PBEsol run on ZrPtSi (space group Pnma) finished: bulk elastic modulus = 200 GPa
r²SCAN run on LiNbB3H (space group Cm, No. 8), no spin finished: ΔEf = -0.4 eV/atom
r²SCAN+rVV10 run on BeTi3N4 (space group R3m, No. 160) finished: net spin moment = 0.0 μB per atom
PBEsol run on SrAl2Si2 (space group P-3m1) (remark: doubtful) finished: intraband plasma energy for polarisation parallel to the basal plane = 2.341 eV
r²SCAN run on BaPt2Zn3 (space group P6/mmm, No. 191) finished: G-modulus = 34 GPa, Young's modulus = 90 GPa
optB86b-vdW run on 3R-WSe2 finished: energy barrier for interlayer sliding = 1.72 meV/Å², interlayer slip barrier (harder-to-shear interface if there are two) = 1.72 meV/Å²
PBE0@PBE run on Li2HfN2 (space group P-3m1, No. 164), (10-11) slab, 10.0 Å film finished: surface ionization energy = 4.6 eV
PBE run on CaCN2 (space group R-3m, No. 166) finished: cell volume per atom = 15 Å3/atom; vs experiment: volume 14.54 Å³/atom (diffraction)